Values from experiment

According to lab measurements, KI (Fm-3m, 8 atoms per cell, diffraction) has a conventional cell volume of 352.7 Å³.
According to lab measurements, CaSe2O5 (Pbca, 64 atoms per cell, diffraction) has a conventional cell volume of 958.7 Å³.
In the laboratory, CaH2O2 (P-3m1, Z = 1, 83 K, diffraction) shows a conventional cell volume of 54.22 Å³.
According to lab measurements, FeTe (PbO structure, P4/nmm, Z = 2) has a conventional cell volume of 92.04 Å³.